HSEsol predicts that cesium gold selenide (CsAu3Se2) in No. 164 has a calculated least direct gap of 2.79 eV, a density of 7.95 g/cm³ and an energy above competing phases of -38 meV/atom. DFT (PBEsol) gives GaBP2 in No. 156 (-2% biaxial strain in the (0001) plane) a lattice constant a of 3.417 Å, a lattice constant c of 5.943 Å, a density of 3.937 g/cm³, a mean distance to the nearest neighbour of 2.058 Å, a shortest distance from Ga to its first shell of neighbours of 2.230 Å and a longest distance from Ga to its first shell of neighbours of 2.327 Å. DFT (PBEsol) predicts that ditantalum silicide in No. 140 (+3% biaxial strain in the (110) plane) has a volume of 16.4 Å³/atom. r2SCAN meta-GGA predicts that MgRuB4 in Cmmm has a density of 4.99 g/cm³, an energy above competing phases of 49 meV/atom, a cohesive energy of 5.68 eV/atom and a states at Fermi level of 0.27 per eV per atom. r2SCAN meta-GGA predicts that scandium hafnium oxide (Sc2Hf2O7) in No. 9 has a volume of 11.7 Å³/atom. DFT (PBEsol) predicts that Ga2AlP2As in P3m1 has a transverse speed of sound in a polycrystal of 3.442 km/s and an elastic Debye temperature of 412.6 K. DFT (PBE) predicts that cubic perovskite SrTaO3 in Pm-3m has a longitudinal speed of sound in a polycrystal of 6.104 km/s, a transverse speed of sound in a polycrystal of 3.216 km/s and an elastic Debye temperature of 450.2 K. r2SCAN meta-GGA gives LaBiTe in Pnma a density of 7.90 g/cm³, an energy above competing phases of 50 meV/atom and a cohesive energy of 4.20 eV/atom. DFT (PBE) predicts that intermetallic VIr2 in No. 71 has a net magnetic moment of 0.00 μB/atom. r2SCAN+rVV10 gives Cs2RbCdI4Cl in No. 140 a formation energy of -1.52 eV/atom. r2SCAN, of the electrons alone, at long wavelengths predicts that potassium tetraselenoantimonate in No. 217 has a birefringence of 0.000 and a refractive index of 2.125. PET-OMAD-S (machine-learned potential) predicts that Al3NAs2 in No. 119 has a formation energy of -0.50 eV/atom. GFN1-xTB (tight binding) predicts that rock-salt boron nitride has a volume of 5.5 Å³/atom. In the lab, BN (F-43m) shows a volume of 5.91 Å³/atom (diffraction). linear response in PBEsol, with spin-orbit coupling gives intermetallic Ra2Mg in No. 139 an electron-phonon coupling λ, with spin-orbit coupling of 0.35. PBE0 gives Mg2ZnO3 in P-3m1 a calculated band gap of 5.39 eV. HSE06 hybrid DFT predicts that Na3HfF7 in Cm has a formation energy of -3.41 eV/atom. HSE06 hybrid DFT predicts that BiHgZnO3 in P2/m has a calculated band gap of 1.98 eV. rev-vdW-DF2 predicts that tantalum tungsten telluride (TaWTe4) in No. 187 (+1.5% shear strain between [1-100] and [0001]) has a mean distance to the nearest neighbour of 2.768 Å, a shortest distance from Ta to its first shell of neighbours of 2.789 Å and a longest distance from Ta to its first shell of neighbours of 2.793 Å. r2SCAN meta-GGA predicts that lithium metagermanate in No. 36 has an electronic permittivity by r2SCAN of 2.86. r2SCAN+U+rVV10 predicts that MgMn3AsCl5 in No. 11 has a largest atomic moment of 4.45 μB, a magnetisation of 0.00 T and a lead of parallel spins over the best other order of -65 meV per magnetic atom. DFT (PBE) gives half-Heusler TiNiGe in F-43m a bulk modulus of 145 GPa. r2SCAN+rVV10 gives CsBa7Ge3Bi in No. 6 a volume of 40.3 Å³/atom. DFT (PBE) predicts that intermetallic BaSn in No. 63 has a formation energy of -0.72 eV/atom. PET-MAD-S 1.6 (machine-learned potential) predicts that tantalum disilicide in No. 139 has a lowest optical phonon at the zone centre (negative if imaginary) of 258.4 cm⁻¹. DFT (PBE) gives titanium oxide (Ti3O2) in No. 65 a volume of 11.6 Å³/atom. r2SCAN+D3 predicts that TaAs2S2 in No. 160 has a net magnetic moment of 0.00 μB/atom. r2SCAN+rVV10, from the optical spectrum predicts that rubidium gold carbide (RbAuC4) in No. 69 has a plasma energy of the free electrons of 3.63 eV. r2SCAN meta-GGA predicts that silver thioaluminate in No. 156 (+0.75% uniaxial strain along [0001]) has an energy relative to the unstrained cell of 0.514 meV/atom and a uniaxial stress, positive in tension of 1.239 GPa. PBEsol+DMFT at 600 K with a fixed double counting gives intermetallic MnFeCoPt in No. 216 (double counting: fixed, kelvin: 600) a magnetic ions' share of the states at the poorer edge of the gap by DMFT, taken as 0 if there is no gap or a wide band sets it of 0.0 %. HSE06 hybrid DFT gives rhodium tin sulfide (RhSnS) in No. 14 a calculated band gap of 0.56 eV. isotropic Eliashberg theory in PBEsol gives lanthanum rhodium platinum phosphide (La2RhPtP2) in No. 187 a superconducting temperature by isotropic Eliashberg theory of 0.8 K. r2SCAN+U gives MnF2 in Pbcn a net magnetic moment of 0.00 μB/atom.